DFT results

compound & space group & system & theory & remark & result & measured \\
\hline
hexagonal ZnSe & - & -4.5% isotropic strain within the (10$\bar{1}$0) plane & r2SCAN & - & c lattice constant 6.276 Å; calculated density 5.554 g/cc; average distance from each atom to its closest neighbor 2.400 Å; shortest Se–neighbor distance in the first coordination shell 2.400 Å; d$_{max}$ from Se to its first coordination shell 2.441 Å; lattice strain perpendicular to the (10$\bar{1}$0) planes 3.978 % & unstrained ZnSe (wurtzite, P63mc): a = 3.98, c = 6.53 Å, density = 5.26 g/cm³ (300 K) \\
Ba$_{6}$Ni$_{5}$O$_{15}$ & R32 & -1% isotropic strain within the (10$\bar{1}$0) plane & r2SCAN & - & c lattice constant 12.61 Å; calculated density 6.293 g/cc; average distance from each atom to its closest neighbor 2.027 Å; shortest Ni–neighbor distance in the first coordination shell 1.828 Å; d$_{max}$ from Ni to its first coordination shell 2.142 Å; lattice strain perpendicular to the (10$\bar{1}$0) planes 0.818 % & unstrained Ba6Ni5O15 (R32): a = 9.889, c = 12.867 Å (single crystal, single-crystal X-ray diffraction) \\
ordered GeS$_{0.2}$Te$_{0.8}$ & R3m & - & HSE06 & doubtful: two programs disagree under PBEsol & c lattice constant 85.32 Å & - \\